First-principles data

We ran HISS on CaGeIrSn (No. 36) (pressure: 2 GPa) and found that its calculated energy band gap is 0.00 eV.

When CdPd₇ (No. 225) (biaxially strained by +1.2% in the (110) plane) is calculated with HISS, the calculated energy band gap is 0.00 eV.

When Sr4As2O (I4mm) is calculated with DFT-HSE06, the calculated energy band gap is 1.82 eV.

We ran DFT-HSE06 on C₉H₄OF₄ (No. 1) and found that its calculated energy band gap is 4.38 eV.

We ran DFT-HSE06 on SmSbO4 (P21/c) (remark: 4f levels left out) and found that its calculated energy band gap is 4.24 eV.

When Co₄Pt₂₃ (No. 162) is calculated with DFT-r2SCAN, the calculated energy band gap is 0.00 eV.

When ordered In₀.₆Ga₀.₄As (No. 5) (biaxially strained by +2.4% in the (100) plane) is calculated with DFT-r2SCAN (remark: doubtful: the gap is so narrow that the bands may be crossed or inverted), the calculated energy band gap is 0.03 eV.

When Cl₆GaRh (No. 5) is calculated with DFT-HSE06, the calculated energy band gap is 3.47 eV.

When the (001) surface of CaIn3Bi2 (C2/c) (17.9 Å film) is calculated with HSE12, the calculated energy band gap is 0.00 eV.

We ran r2SCAN+U+rVV10 on AuTiF6 (C2/m) and found that its calculated energy band gap is 1.50 eV.

We ran DFT-HSE06 on Al₄As₄InSb (No. 44) (biaxially strained by +0.5% in the (001) plane) and found that its calculated energy band gap is 1.64 eV.

We ran MS2 on GeMg₂S₆Sn (No. 146) and found that its calculated energy band gap is 1.55 eV.

We ran OFR2 on Co₂CuNi (No. 119) and found that its calculated energy band gap is 0.00 eV.

We ran DFT-HSE06 on barium cyanamide (BaCN₂) (No. 166) and found that its calculated energy band gap is 4.04 eV.

When AuBa₂Ge₄Zn₃ (No. 115) is calculated with DFT-r2SCAN, the calculated energy band gap is 0.00 eV.

As measured, AlBr3ClCu (alloy, P-42c) has an optical gap of 4.39 eV (diffuse reflectance onset). We ran DFT-HSE06 on AlBr₃ClCu (No. 1) and found that its calculated energy band gap is 4.28 eV.